Computed values

[r²SCAN] Sr2Ag3Al (space group Cm): shear modulus μ = 16.7 GPa, Young's modulus E = 44.6 GPa, ν = 0.33, volumetric mass density = 5.74 g/cm3, bulk modulus (K) = 44.2 GPa, universal anisotropy index A^U = 0.50
[r²SCAN] Co7NiSi16 (space group Fm-3m, No. 225): absorption cross section per unit volume of a small sphere in water from 400 to 700 nm = 13 μm²/μm³, absorption cross section per unit volume of a small sphere in water from 700 to 1350 nm = 14 μm²/μm³
[r²SCAN] SrGe2O5 (space group P-1), at 300 K: frequency ω at which the normalized cumulative κ_L reaches 50% = 67 cm⁻¹, frequency ω at which the normalized cumulative κ_L reaches 90% = 247 cm⁻¹
[HSE] germanium, migration of the B interstitial, diamond-cubic, +1 charge state: migration energy for three-dimensional diffusion = 0.52 eV
[r²SCAN+SOC] Nb5WC3 (space group P3m1, No. 156): cell volume per atom = 13.8 Å^3/atom
[r²SCAN] CaV2O6 (space group C2/c): bulk modulus B = 38 GPa; vs observed: CaV2O6 (C2/m): bulk modulus = 49.1 GPa (powder, high-pressure synchrotron X-ray diffraction)
[r²SCAN+rVV10 with HSE06 band edges] cristobalite-like germanium diselenide (space group I-42d, No. 122), Sb substituting for Ge: ZPL position for electron capture by a center of charge 0 = 1.27 eV, E_rel (e⁻ capture at q = 0) = 0.44 eV, average vibrational quantum for electron capture by a centre of charge 0 = 20 meV, lower bound on the Huang–Rhys factor S for electron capture in charge state 0 = 21.9, classical barrier for nonradiative electron capture in the 0 charge state = 0.40 eV, emission peak energy for radiative electron capture in charge state 0 = 0.83 eV
[r²SCAN] gallium niobate (space group Pnc2, No. 30): single-crystal elastic constant C44 = 56.8 GPa, single-crystal elastic constant C55 = 52.9 GPa, single-crystal elastic constant C66 = 99.1 GPa